Rb3YU2S6 (C2/m)
functional: HSE06
theoretical smallest direct gap: 0.73 eV

V3MoC4 (I4/mmm)
functional: r2SCAN
elastic modulus C33: 682.4 GPa
elastic modulus C44: 197.4 GPa
Poisson's ratio (Voigt–Reuss–Hill average): 0.225
isotropic aggregate V_P: 9.709 km s⁻¹
v_t (polycrystal): 5.781 km s⁻¹
Debye characteristic temperature from elastic data: 906.0 K

ErNi6Si4 (P-6m2), (0001) surface, no spin
functional: r2SCAN
surface energy σ: 2.05 J/m^2

C2H2BF3IN (P2_1/c)
functional: r2SCAN+rVV10
effective mass of holes in the b direction: 1.6 m_e
hole effective mass along [001]: 9.9 m_e

Co3PtNi2 (P3m1)
functional: EAM (force field)
G_Hill: 61.60 GPa
Hill-averaged Young's modulus: 165.6 GPa
elastic modulus C11: 274.9 GPa
elastic modulus C12: 134.8 GPa
elastic modulus C13: 116.0 GPa
elastic modulus C33: 305.9 GPa

Y2Co3Ru (P63/mmc)
functional: r2SCAN
abs. cross section per particle volume (small sphere in water, 400–700 nm): 11 μm²/μm³
abs. cross section per particle volume (small sphere in water, 700–1350 nm): 4.3 μm²/μm³

BaPd6Sn4 (P-6m2)
functional: r2SCAN
remark: metallic, and in good metals electrons carry most of the heat
bulk-to-shear modulus ratio: 4.53
P-wave velocity V_P: 3.87 km s⁻¹
shear sound velocity: 1.60 km s⁻¹
average elastic wave velocity v_m: 1.81 km s⁻¹
T_Debye: 198 K
minimum lattice thermal conductivity κ_min: 0.53 W/m·K

Sr2InRh3O8 (R3m), at T = 300 K
functional: r2SCAN
ω at 50% κ_ph accumulation: 99 cm^-1
ω at 90% κ_ph accumulation: 261 cm^-1

r-BN (R3m), uniaxial strain ε = -3% along [11-20]
functional: r2SCAN+rVV10
V/N: 8.5 Å3/atom
experimental value: unstrained BN (F-43m): volume 5.91 Å³/atom (diffraction)

Ti3PtN (R-3c)
functional: r2SCAN
E_f: -1.36 eV atom⁻¹

HgCd3S4 (Pmn21), holes
functional: r2SCAN + spin-orbit coupling
Seebeck coefficient at 900 K and a carrier concentration of 1e+18 cm⁻³: 719 uV/K
Seebeck coefficient at 900 K and a carrier concentration of 1e+19 cm⁻³: 530 uV/K
Seebeck coefficient at 900 K and a carrier concentration of 1e+20 cm⁻³: 333 uV/K
Seebeck coefficient at 900 K and a carrier concentration of 1e+21 cm⁻³: 150 uV/K

TaZn3 (Pm-3m)
functional: r2SCAN
ρ_calc: 10.66 g/cm3
energy relative to competing phases: 14 meV atom⁻¹
E_coh: 3.20 eV atom⁻¹
total DOS at the Fermi energy: 0.29 per eV per atom

BaZn2Si2O7(110) (Cmcm)
functional: band alignment in G0W0 (on r2SCAN's bands)
remark: about 1.4 eV less on a face of like energy
ionisation energy of the most stable surface (G₀W₀): 8.94 eV
depth of the G0W0 conduction band minimum below the vacuum level at the most stable surface: 2.50 eV

CaScO(AsO4) (C2/c), conduction electrons
functional: HSE06 + spin-orbit coupling
Seebeck coefficient at room temperature and a carrier concentration of 1e+18 cm⁻³: -401 uV/K
Seebeck coefficient at room temperature and a carrier concentration of 1e+19 cm⁻³: -211 uV/K
Seebeck coefficient at room temperature and a carrier concentration of 1e+20 cm⁻³: -68 uV/K

Ca2LaNi (P4mm)
functional: PBEsol
resistivity ρ at 300 K: 49.5 μΩ cm

PtS (P4_2/mmc)
functional: r2SCAN
rate of change of band-gap energy with temperature at room temperature: -0.30 meV/K
zero-point renormalization of the band gap: -50 meV
ΔE_g at room temperature relative to the static-lattice gap: -115 meV
E_g(300 K) − E_g(0 K): -65 meV
⟨ε_∞⟩: 12.80

lithium orthoniobate (100) (I-43m) on top of thulium oxyiodide (001) (P4/nmm)
functional: r2SCAN+rVV10 with HSE06 band edges
remark: 4f levels left out
valence band offset E_v(Li3NbO4) − E_v(TmOI): -0.67 eV
conduction band offset E_c(Li3NbO4) − E_c(TmOI): 0.80 eV

MnZn15 (P-6m2)
functional: r2SCAN
total magnetic moment per atom: 0.21 μB per atom

Lu3Au3Sb4 (I-43d)
functional: r2SCAN
ΔE_hull: 0.0 meV atom⁻¹
E_coh: 4.13 eV atom⁻¹
ρ_calc: 11.34 g/cm3
ΔH_f (incl. SOC): -0.807 eV atom⁻¹

Ho5AsTe5 (C2/m)
functional: r2SCAN+rVV10
remark: 4f moments left out
total magnetic moment per atom: 0.00 μB per atom

Mn3Ni12Ge (P4/mmm)
functional: r2SCAN
bulk resistivity times mean free path along the axis where the product is largest: 16.0 ×10⁻¹⁶ Ω m²
spin polarization of the current: 59 %

TlEuCl3 (Cmcm)
functional: r2SCAN+rVV10
valence-band effective DOS at room temperature: 2.8e+21 cm⁻³
energy separation to the next valence band of the same spin: 0.00 eV

sulvanite (Cu3VS4)
functional: r2SCAN
EFG V_zz (Cu): -1.76 ×10²¹ V/m²
Cu quadrupolar asymmetry parameter η_Q: 0.00
absolute value of eQV_zz/h at the copper nucleus: 9.35 MHz
Cu NQR frequency ν_NQR (highest line): 4.67 MHz
EFG V_zz (V): 0.00 ×10²¹ V/m²
EFG V_zz (S): -2.25 ×10²¹ V/m²

C10H22N4S2 (P21/c)
functional: r2SCAN+rVV10
EFG V_zz (S): 21.5 ×10²¹ V/m²
S quadrupolar asymmetry parameter η_Q: 0.02
absolute value of eQV_zz/h at the sulfur nucleus: 36.0 MHz
S NQR frequency ν_NQR (highest line): 18.0 MHz

Y2Ga2Al (P4/mbm)
functional: r2SCAN
electron occupation of the 3p subshell per aluminum atom: 2.2
Al 3p-band center vs. E_F (occupied states): -2.56 eV

FeBeB (Cmcm)
functional: PBEsol+DMFT at 600 K with a fixed double counting, paramagnetic
DMFT bandgap E_g in the PM phase: 0.0 eV
correlation-induced mass enhancement calculated with DMFT: 1.97
γ_DMFT per f.u.: 11.7 mJ/(mol K²)
maximum instantaneous local moment along a single axis (DMFT): 1.72 μ_B
DMFT local moment m_loc on long timescales: 0.55 μ_B

Ba3Zn2P4 (C2/m), at T = 300 K
functional: r2SCAN+rVV10
median mean free path Λ of thermal energy carriers: 33 nm
median group velocity of heat-carrying phonons: 2.3 km s⁻¹
median relaxation time τ of the heat carriers: 13 ps

Zr3Au5 (P4/mmm)
functional: r2SCAN
interband ε_2 at 0.5 eV: 41
interband ε_2 at 0.75 eV: 34
interband ε_2 at 1 eV: 31
interband ε_2 at 1.25 eV: 29
interband ε_2 at 1.5 eV: 21
interband ε_2 at 2 eV: 19

zincblende SiC, N atom occupying a C lattice site, under the most favorable growth conditions for the defect
functional: r2SCAN with HSE06 band edges
remark: further charges may be stable
formation energy at the VBM for charge state +1: -1.34 eV
formation energy at the VBM for charge state 0: 0.85 eV

HgCdSe2(010) (Pmn2_1), HgSe-terminated, with HgSe beneath, from the bulk band edges
functional: r2SCAN+rVV10
valence band maximum below the vacuum level: 5.67 eV

NaAg2AuCl8 (P2/m)
functional: r2SCAN+rVV10
ΔE_hull: 32 meV atom⁻¹
E_coh: 2.60 eV atom⁻¹
ρ_calc: 3.93 g/cm3
ΔH_f (incl. SOC): -0.794 eV atom⁻¹

Ti4C2SbTe (P-6m2)
functional: r2SCAN
DOS at E_F: 0.51 per eV per atom